Pd3Au4Zn (C2/m)
functional: r2SCAN
Pd 4d projected DOS at the Fermi level (states/eV per Pd atom): 0.48
Au 5d projected DOS at the Fermi level (states/eV per Au atom): 0.088
Zn 3d projected DOS at the Fermi level (states/eV per Zn atom): 0.004

TaNi3Zn2 (P4/mmm)
functional: r2SCAN
lightness (L*): 79
CIE a*: 5
yellowness (b*): 7
chroma (C*_ab): 9

Cr2TiTe4 (Cm)
functional: HSE06
calculated band gap E_g: 0.00 eV

Rb3Cr(O2)4 (I-42m)
functional: HSE06
calculated E_g^dir: 3.95 eV

SrGaBi (Pnma)
functional: r²SCAN+rVV10
elastic constant C11: 46.4 GPa
elastic constant C12: 23.9 GPa
elastic constant C13: 27.8 GPa
elastic constant C22: 61.0 GPa
elastic constant C23: 24.6 GPa
elastic constant C33: 57.5 GPa

Sc2AuGe2 (P4/mbm)
functional: r2SCAN
Ge–Ge nearest-neighbor distance: 2.49 Å
NN Au–Ge separation: 2.65 Å
NN Sc–Ge separation: 2.76 Å

BiGaO3 (P4mm)
functional: r2SCAN
cell volume per atom: 12.8 A^3/atom

K2CoH5 (P4/mmm)
functional: r2SCAN
c-axis hole mass m_h,c: 8.0 m0

t-hafnium oxide
functional: r2SCAN
frequency-pressure slope of the highest phonon mode: 3.0 cm-1/GPa
Grüneisen parameter γ_i of the highest-wavenumber mode: 0.87
lowest mode Grüneisen constant from 50 cm-1 upwards: -1.48
bulk modulus (K): 194 GPa
experiment: HfO2 (PbCl2 type, Pnma): bulk modulus 340 GPa

Nb8Cu2AlIn (P422)
functional: r2SCAN
DOS within ~0.4 eV of E_F: 0.814 states/eV per atom
ω_max(Γ) of the simulation cell: 423.1 cm⁻¹
ΔH_mix relative to Nb4CuIn (I422) and Nb4CuAl (I422): -11.21 meV/atom

nickel orthosilicate (Fd-3m)
functional: AM05
remark: doubtful: it includes the strain energy of another functional's geometry
enthalpy of formation: -1.55 eV atom⁻¹
experiment: formation enthalpy -1390 kJ/mol (powder, 298.15 K)

TaNbAuC (R3m)
functional: r2SCAN
absolute value of the nuclear quadrupole coupling constant of niobium: 21.1 MHz
highest zero-field quadrupole resonance frequency of the Nb nuclei: 3.51 MHz
C quadrupolar asymmetry parameter η_Q: 0.00

vanadium carbide (P6_3/mmc)
functional: r²SCAN+rVV10
E_p,mid/E_p,max of the three principal plasma energies: 1
flat-surface solar absorptance: 42 %
visible light transmittance of a film 10 nm thick: 21 %
LSPR quality factor −ε′/ε″ (λ = 633 nm): 0.00
spectral reflectance at 633 nm: 55 %
reflectance difference between polarizations at 633 nm: 12 points

Rh3PdGe4 (Pm)
functional: r2SCAN
cell volume per atom: 15.4 A^3/atom

CaU2O6 (Immm)
functional: r2SCAN
largest local moment: 0.87 μB
spontaneous magnetization: 0.00 T
energy change from FM to the most stable non-FM ordering: -3 meV per magnetic atom

GaB2NAs2 (P3m1)
functional: r2SCAN
length of lattice vector a: 3.330 Å
c: 8.206 Å
volumetric mass density: 5.379 g cm⁻³
mean NN distance: 1.887 Å

P63mc Al4SiC4(10-10) on P63mc ZnO(10-10)
functional: r²SCAN+rVV10
interfacial work of separation: 2.65 J/m2
minimum atom–atom distance between film and substrate: 1.80 Å
interface dipole barrier: -0.180 eV

YCoRu2C (P4/mmm)
functional: r2SCAN
ε_2 at 0.5 eV excluding the intraband (Drude) term: 34
ε_2 at 0.75 eV excluding the intraband (Drude) term: 26
ε_2 at 1 eV excluding the intraband (Drude) term: 26
ε_2 at 1.25 eV excluding the intraband (Drude) term: 19
ε_2 at 1.5 eV excluding the intraband (Drude) term: 21
ε_2 at 2 eV excluding the intraband (Drude) term: 21

(110) palladium diphosphide surface (C2/c), top layer a half layer of P, then Pd, from the bulk band edges
functional: r2SCAN
surface electron affinity: 4.18 eV

Au6Ge2Sb (C2/m)
functional: r2SCAN
principal EFG component V_zz at the Ge site: -3.28 ×10²¹ V/m²
Ge quadrupolar asymmetry parameter η_Q: 0.51
absolute value of the nuclear quadrupole coupling constant of germanium: 15.5 MHz
highest zero-field quadrupole resonance frequency of the Ge nuclei: 2.54 MHz
principal EFG component V_zz at the Sb site: -8.82 ×10²¹ V/m²
Sb quadrupolar asymmetry parameter η_Q: 0.15

FeSbO2 (R-3m)
functional: r²SCAN+U
cell volume per atom: 13.8 A^3/atom

Fr2ZrTe3O12 (R-3m)
functional: HSE06
calculated band gap E_g: 3.45 eV

IrTaO4 (I41md)
functional: r2SCAN
remark: without LO-TO splitting
highest Γ-point phonon frequency: 842 cm⁻¹

CuPtSbS2 (Cmc21)
functional: r2SCAN
electron occupation of the 5p subshell per antimony atom: 2.9
Sb 5p-band center vs. E_F (occupied states): -4.84 eV
electron occupation of the 3p subshell per sulfur atom: 4.7
S 3p-band center vs. E_F (occupied states): -4.19 eV